NaMnTe₂ [#166] / r2SCAN meta-GGA / shear modulus G 18 GPa / Young modulus 46 GPa
Mg₃TaRh₄ [#166] / r2SCAN meta-GGA / shear modulus G 80.5 GPa / Young modulus 206 GPa / Poisson's coefficient ν 0.28 / crystallographic density D_x 9.22 g/cm³ / B 158 GPa / universal elastic anisotropy index 0.04
MnInZrS3 [Cmcm] / r2SCAN meta-GGA / shear modulus G 22.6 GPa / Young modulus 55.5 GPa / Poisson's coefficient ν 0.23 / crystallographic density D_x 4.58 g/cm³ / B 27.4 GPa / universal elastic anisotropy index 2.2
Ag₃Sn [#194] / r2SCAN meta-GGA / shear modulus G 25 GPa / Young modulus 68 GPa; vs experiment: Ag3Sn (Pmmn): Young's modulus = 78.9 GPa (nanoindentation)